Computed values

Task: estimate the r2SCAN+rVV10 result for orthorhombic Au1 O4 S1 [Pbca, #61].
Answer: highest phonon frequency 1330 cm-1

Task: estimate the DFT (r2SCAN) result for hexagonal Cr1 O8 Pt3 [P6₃mc, #186] (at 300 K).
Answer: frequency below which heat is carried (50%) 66 cm-1 and frequency below which heat is carried (90%) 170 cm-1

Task: estimate the DFT (r2SCAN) result for rhombohedral Cu15 Rh2 Y2 [R3̄m, #166].
Answer: electrons per atom (filled shells, Y 4d) 2.2, band centre from the Fermi level (filled shells, Y 4d) -2.86 eV, electrons per atom (filled shells, Rh 4d) 8.6, band centre from the Fermi level (filled shells, Rh 4d) -2.38 eV, electrons per atom (filled shells, Cu 3d) 9.8 and band centre from the Fermi level (filled shells, Cu 3d) -3.13 eV

Q: What does r2SCAN with HSE06 band edges give for O vacancy in La4SiO8 [Pnma] (site 8d at 0.0 0.51 0.26, in the growth that favours it most)?
A: The formation energy with Fermi level in mid gap is -0.91 eV.

Task: estimate the r2SCAN+rVV10 result for tetragonal BaHI (001) deposited on cubic GeTe (100).
Answer: work of separation 0.23 J/m², shortest distance across 3.52 Å and interface dipole -0.14 eV

Q: What does r2SCAN+rVV10 with HSE06 band edges give for Br on Te's site in InTe [R3m] (site 3a at 0 0 0.28, in the growth that favours it most)?
A: The formation energy with Fermi level in mid gap is 0.89 eV.

Q: What does r2SCAN+U shifted to the HSE06 gap give for hexagonal F6 Mn4 O1 [P6₃mc, #186]?
A: The onset of direct absorption at 1 per μm is 4.49 eV, the calculated onset above band gap is 0.50 eV, the onset of direct absorption at 10 per μm is 6.25 eV, the direct absorption at 589 nm is 0.00 per μm and the efficiency of an ideal solar cell 0.5 μm thick by direct absorption is 0.0 %.

Experimentally, PbBi4Te7 (P-3m1) has a band gap of 0.2 eV.
Task: estimate the hybrid DFT (HSE06) result for PbBi4Te7 [P-3m1].
Answer: calculated least direct gap 0.87 eV, calculated band gap with spin-orbit coupling 0.06 eV and calculated least direct gap with spin-orbit coupling 0.06 eV

In the lab, CrB2 (P6/mmm) shows a C44 of 143.1 GPa (single crystal, 300 K, rectangular parallelepiped resonance), a Poisson's ratio of 0.207 (300 K, Hill average of measured elastic constants) and a Debye temperature of 570 K (calorimetric, low temperature, acoustic modes only convention, low-temperature heat capacity).
Q: What does SevenNet-0 (machine-learned potential) give for AlB2-type CrB₂ [P6/mmm, #191]?
A: The elastic constant C44 is 22.13 GPa, the Poisson's ratio (Hill average) is 0.432, the longitudinal speed of sound in a polycrystal is 8.108 km/s, the transverse speed of sound in a polycrystal is 2.806 km/s and the elastic Debye temperature is 481.6 K.

Q: What does hybrid DFT (HSE06) give for Sn on Si's site in amorphous HfSiO4 (mean over sites) (remark: this method missed its lab check; a learned potential made the glass; only 3 of 6 sites gave a value)?
A: The vertical level above valence band (charge 0 to -1) is 6.01 eV and the vertical level below conduction band (charge 0 to -1) is -0.04 eV.

Q: What does r2SCAN+U give for orthorhombic Cs2 Mn1 O4 Si1 [Cmc2₁, #36]?
A: The energy of formation is -2.44 eV/atom.

Q: What does DFT (PBEsol) give for the (100) surface of PbSnS2 [Pmmn] (4.1 Å film)?
A: The surface energy is 0.21 J/m2.

Task: estimate the DFT (r2SCAN) result for orthorhombic H1 In1 Th1 [Cmcm, #63].
Answer: field gradient Vzz (Th) 1.54 ×10²¹ V/m², field gradient's asymmetry (Th) 0.62, quadrupole coupling size (Th) 116 MHz, highest NQR line (Th) 32.7 MHz, field gradient Vzz (In) -3.85 ×10²¹ V/m² and field gradient's asymmetry (In) 0.25

Q: What does r2SCAN+rVV10 give for rhombohedral Br2 Sc2 Se1 [R3̄m, #166]?
A: The nearest neighbours (Sc–Se) is 2.65 Å and the nearest neighbours (Sc–Br) is 2.78 Å.

Task: estimate the DFT (r2SCAN) result for tetragonal Cu4 Ir1 Ni4 [I4/mmm, #139].
Answer: mean field temperature 320 K, Curie Weiss temperature 296 K and magnon bandwidth 667 meV

Q: What does DFT (r2SCAN) give for orthorhombic B2 Rh2 Y1 [Fddd, #70]?
A: The elastic constant (C11) is 218 GPa, the elastic constant (C12) is 146 GPa, the elastic constant (C13) is 190 GPa, the elastic constant (C22) is 301 GPa, the elastic constant (C23) is 119 GPa and the elastic constant (C33) is 235 GPa.

Q: What does DFT (r2SCAN) give for monoclinic F13 Na5 Ti2 [C2/m, #12]?
A: The volume is 12.1 Å³/atom.

Q: What does r2SCAN+rVV10 give for the Sb (0001)/PbWO₄ (101) interface (remark: this method failed a lab check: a work of adhesion's change between two substrates)?
A: The work of separation is 0.23 J/m², the work of adhesion (at most twice the metal's surface energy) is 0.23 J/m² and the contact angle is 103 degrees.

Q: What does DFT (r2SCAN) give for rhombohedral Al7 Ca1 Cu2 Y2 [R3̄m, #166]?
A: The states at the Fermi level is 0.38 per eV per atom.

Q: What does DFT (r2SCAN) give for tetragonal Ca2 Cu4 Ga3 Ni1 [P4̄m2, #115]?
A: The bulk modulus is 84 GPa.

Q: What does DFT (r2SCAN) give for tetragonal F8 K1 Np1 Tl2 [I4̄m2, #119]?
A: The net moment is 0.17 μB/atom.

Task: estimate the DFT (r2SCAN) result for tetragonal Fe1 Ru3 Ta4 [I4/mmm, #139].
Answer: nearest neighbours (Ta–Fe) 2.69 Å and nearest neighbours (Ta–Ru) 2.69 Å

Task: estimate the r2SCAN+U+rVV10 result for SnVI4 [C2/m].
Answer: magnetisation 0.16 T

Q: What does r2SCAN+rVV10 give for orthorhombic Ag1 Cl3 Cs2 [Pnma, #62]?
A: The highest phonon frequency is 215 cm-1, the highest longitudinal phonon frequency at gamma is 213 cm-1, the mean phonon frequency is 98 cm-1, the Debye temperature of the mean phonon frequency is 189 K, the widest phonon gap is 20 cm-1 and the zero point energy is 18.3 meV/atom.

Task: estimate the DFT-LDA result for trigonal Ni3 Pb4 Pt2 [P3m1, #156] (at 3 GPa).
Answer: density of states within about 0.2 eV of the Fermi level 0.525 states/eV per atom

Q: What does MACE-MPA-0 (machine-learned potential) give for monoclinic O8 Sr2 Zr3 [C2/m, #12]?
A: The shear modulus (Hill average) is 36.98 GPa, the Young's modulus (Hill average) is 98.57 GPa, the highest zone-centre vibration of the computed cell is 588.8 cm⁻¹, the Poisson's ratio (Hill average) is 0.333, the longitudinal speed of sound in a polycrystal is 5.647 km/s and the transverse speed of sound in a polycrystal is 2.828 km/s.

Task: estimate the DFT (r2SCAN) result for rhombohedral Ga1 Sc4 Zn3 [R3̄m, #166].
Answer: energy of formation -0.48 eV/atom

Q: What does DFT (r2SCAN) give for Hg4Ti2Te3S [P-3m1]?
A: The density is 8.05 g/cm³, the cohesive energy is 2.66 eV/atom and the states at Fermi level is 0.30 per eV per atom.

Task: estimate the DFT (PBEsol) result for HfTi2Au2NiAl3 [Amm2] (remark: doubtful).
Answer: electron-phonon coupling constant λ 0.493 and electrons' mean free path at 300 K 2.057 nm

Task: estimate the r2SCAN+rVV10 result for ordered inverse spinel Zn₂SnO₄ [P4₁22, #91].
Answer: shear modulus 64 GPa and Young's modulus 172 GPa

Task: estimate the DFT (r2SCAN) result for monoclinic Al1 Ga1 In4 N6 [Pm, #6] (+2% uniaxial strain along [100]) (remark: without LO-TO splitting).
Answer: top optical phonon 679 cm-1

Q: What does r2SCAN+rVV10 with HSE06 band edges give for tetragonal Sr₂TiO₄ (001) on a tetragonal Ga₂AsP (100) [zincblende (110)] substrate, fit 2?
A: The valence offset (film less substrate) is -2.35 eV and the conduction offset (film less substrate) is -0.574 eV.